When indium oxide (P63/mmc, No. 194) is calculated with HSE06, the calculated minimum direct band gap is 2.63 eV and the calculated band gap with SOC is 2.17 eV. Experiment gives In2O3 (cubic bixbyite, Ia-3) a band gap of 2.7 eV (single crystal, photoemission). Experiment gives In2O3 (cubic, Ia-3) a band gap of 2.8 eV (direct).
When CuCrSe2 (R3m) is calculated with HSE12, the calculated electronic band gap is 0.9 eV.
We ran r²SCAN on Cd2OSe (I-42d) (at 300 K) and found that its cutoff frequency for 50% of the phonon heat transport in 100 nm grains is 42 cm⁻¹ and its cutoff frequency for 90% of the phonon heat transport in 100 nm grains is 108 cm⁻¹.
When BiAsO4 (P21/c) is calculated with r²SCAN, the energy above the convex hull is 0.0 meV atom⁻¹, the cohesive energy per atom is 4.18 eV per atom, the ρ is 7.14 g/cm³ and the E_form (SOC) is -1.335 eV per atom. As measured, BiAsO4 (P21/c) has a density of 7.14 g/cm³ (monoclinic, 298 K). As measured, BiAsO4 (phase not stated) has a formation enthalpy of -795.21 kJ/mol (298.15 K).
We ran PBEsol on gamma-TaNO (-1.2% biaxial strain in the (100) plane) and found that its static dielectric constant κ is 34.
We ran r2SCAN+rVV10 with HSE06 band edges on Ag (111) on TeO2 (100) (paratellurite structure) and found that its n-type Schottky barrier height is 1.49 eV.
When NaAgCuBr5 (C2/c) is calculated with r2SCAN+U+rVV10, the EFG Vzz (Na) is 0.50 ×10²¹ V/m², the asymmetry parameter of the electric field gradient at Na is 0.42, the modulus of the sodium nuclear quadrupole coupling e²Qq/h is 1.26 MHz, the highest NQR transition frequency for Na is 0.648 MHz, the EFG Vzz (Ag) is -5.74 ×10²¹ V/m² and the asymmetry parameter of the electric field gradient at Ag is 0.17.
We ran PET-OMAD-S (machine-learned potential) on Sb3Al2AsN2P2 (Cm) and found that its arithmetic mean of the Voigt and Reuss shear moduli is 21.89 GPa, its E_Hill is 53.72 GPa, its Poisson's ratio (Hill) is 0.227, its longitudinal wave velocity of the polycrystalline aggregate is 3.649 km s⁻¹, its vt (polycrystal) is 2.168 km s⁻¹ and its Debye temperature (elastic) is 259.8 K.
We ran r2SCAN + spin-orbit coupling on p-type transport in lithium dihydrogen arsenate (Pna21, No. 33) (remark: The holes are so heavy that they may hop rather than move in bands, which the calculation assumes) and found that its largest ratio of power factor to scattering time at 300 K is 6.8 ×10¹⁰ W/(m K² s), its largest ratio of power factor to scattering time at 600 K is 6.0 ×10¹⁰ W/(m K² s) and its largest ratio of power factor to scattering time at 900 K is 5.1 ×10¹⁰ W/(m K² s).
When barium hexafluorohafnate (Cmme, No. 67) is calculated with r²SCAN, the B0 is 68 GPa.
When the magnesium iron tin oxide MgFe2SnO6 (R3, No. 146) is calculated with r2SCAN+U, the magnetic moment per atom is 0.0 μB per atom.
When intermetallic ZrMn2Al5 (I4/mmm, No. 139) is calculated with r²SCAN, the shear modulus G is 92.6 GPa, the E-modulus is 212 GPa, the transverse contraction ratio is 0.15, the ρ is 4.55 g/cm³, the modulus of hydrostatic compression is 100 GPa and the Ranganathan–Ostoja-Starzewski anisotropy index is 0.10.